Simulation summary

Task: estimate the HSE06 hybrid DFT result for LuInS3 in R-3, no. 148.
Answer: calculated smallest direct gap 3.03 eV, mass density 5.57 g/cm3 and ΔE vs. competing phases 44 meV atom⁻¹

Q: What does r2SCAN+U give for FeOF in Cmmm, no. 65?
A: The maximum local magnetic moment is 3.96 μB, the magnetisation μ0M is 0.00 T and the energy by which FM order is favored over the best competing order is -201 meV per magnetic atom.
In experiments on FeOF (tetragonal, P42/mnm), the ordered moment is 4.8 μB (for Fe, neutron diffraction).

Task: estimate the r2SCAN meta-GGA result for Tb3Pd4In in Im-3m, no. 229.
Answer: mass density 10.34 g/cm3, ΔE vs. competing phases 127 meV atom⁻¹ and DOS at EF 0.57 per eV per atom

Task: estimate the DFT (PBEsol) result for Li2BaPbF6 in I4mm, no. 107.
Answer: net magnetization 0.00 Bohr magnetons per atom

Q: What does r2SCAN+U fit to orders give for TlCoF6 in P-1, no. 2 (transition: Néel)?
A: The Curie-Weiss temperature from energy mapping is -34 K, the spin-wave bandwidth (total-energy mapping method) is 4 meV and the magnon velocity from energy mapping is 2.3 km/s.

Task: estimate the r2SCAN+rVV10 result for Cs2IrOCl5 in Cmcm, no. 63.
Answer: net magnetization 0.00 Bohr magnetons per atom

Q: What does r2SCAN+rVV10 give for alpha-TiNBr?
A: The E_form is -1.64 eV per atom.

Q: What does PBE0 give for Cd5Se2Te3 in I-4m2, no. 119?
A: The calculated lowest direct band-gap energy E_dir is 1.757 eV.

Task: estimate the r2SCAN, of the electrons alone, at long wavelengths result for CsCaTaO4 in P21/m, no. 11.
Answer: n 1.962 and optical anisotropy Δn 0.051

Task: estimate the a learned potential, quasi-harmonic to first order, on a structure that the potential relaxed and DFT didn't result for Ni3Ga3Si4 in Im-3m, no. 229.
Answer: mean linear thermal expansivity at 300 K calculated with a machine-learned force field (MLFF) 12.1 10⁻⁶/K, mean αL (ML potential, 300–1000 K) 13.0 10⁻⁶/K, Grüneisen parameter γ at 300 K (MLIP) 1.81, αV KT (300 K, ML potential) 4.95 MPa/K, a-axis CTE at 300 K (MLIP) 12.1 10⁻⁶/K and b-axis CTE at 300 K (ML potential) 12.1 10⁻⁶/K

Q: What does r2SCAN meta-GGA give for PaSc2Zr4Ir3 in P4/mbm, no. 127?
A: The calculated Eg is 0.00 eV.

Task: estimate the RPBE result for a sheet of TiSnS2Se2 in P2/m (2 layers) (remark: doubtful: it includes the strain energy of another functional's geometry).
Answer: cleavage energy -0.28 J/m2

Task: estimate the r2SCAN+rVV10 result for LiMo2S4F in R3m.
Answer: volume 16.1 Å³/atom

Q: What does r2SCAN meta-GGA give for HoCu3Cl6 in P31m, no. 157?
A: The volume is 23.8 Å³/atom.

Q: What does r2SCAN+rVV10 give for LuSbO3 in R-3, no. 148?
A: The mass density is 6.64 g/cm3, the ΔE vs. competing phases is 130 meV atom⁻¹ and the cohesive energy is 5.80 eV per atom.

Q: What does vdW-DF-cx give for Tl2S in P-3m1, no. 164?
A: The E_exf per unit area is 18.8 meV/Å^2.

Task: estimate the HSE06 hybrid DFT result for Rh2Si3Te3 in R-3, no. 148.
Answer: calculated smallest direct gap 1.17 eV

Task: estimate the HSE06 hybrid DFT result for Sn3Se2S in P21/m, no. 11.
Answer: calculated smallest direct gap 0.96 eV

Task: estimate the r2SCAN+rVV10 with independent particles and HSE06's gap result for BSeCl in Amm2, no. 38.
Answer: electronic contribution to the relative permittivity at the independent-particle level 4.18, difference in optical absorption threshold between polarizations 1.12 eV, photovoltaic efficiency limit for an absorber thickness of 500 nm 8.0 % and linear absorption coefficient at a wavelength of 589 nm 0.00 per μm

Task: estimate the DFT-LDA result for cubic GaSb.
Answer: calculated Eg 0.15 eV
As measured, it has a band gap of 0.72 eV (zinc blende, 300 K, optical absorption).

Task: estimate the r2SCAN meta-GGA result for Li8SrAg in R-3m.
Answer: mass density 1.81 g/cm3, ΔE vs. competing phases 48 meV atom⁻¹, cohesive energy 1.74 eV per atom and DOS at EF 0.50 per eV per atom

Task: estimate the r2SCAN meta-GGA result for Li3OF in R-3m, no. 166.
Answer: net magnetization 0.00 Bohr magnetons per atom

Task: estimate the DFT (PBEsol) result for rhombohedral perovskite LaNiO3 (remark: the magnetic order is undecided).
Answer: magnitude of the spin polarization at the Fermi level 21 % and energy by which FM order is favored over the best competing order 1 meV per magnetic atom

Task: estimate the r2SCAN+rVV10 result for LaSnI in P-3m1.
Answer: net magnetization 0.00 Bohr magnetons per atom